Calculated properties

At the BLYP level, hexagonal Ni13Nd3B2 in P6/mmm (remark: 4f moments left out) shows a Ni spin magnetic moment m_s of 0.28 Bohr magnetons. At the BEEF-vdW level, 1T-NiTe2 shows a Ni spin magnetic moment m_s of 0.00 Bohr magnetons. Experiment gives NiWO4 (P2/c) an ordered moment of 2.25 μB (single crystal, for Ni, single-crystal neutron diffraction). At the rVV10 level, NiWO4 in P2/c shows a Ni spin magnetic moment m_s of 1.51 Bohr magnetons.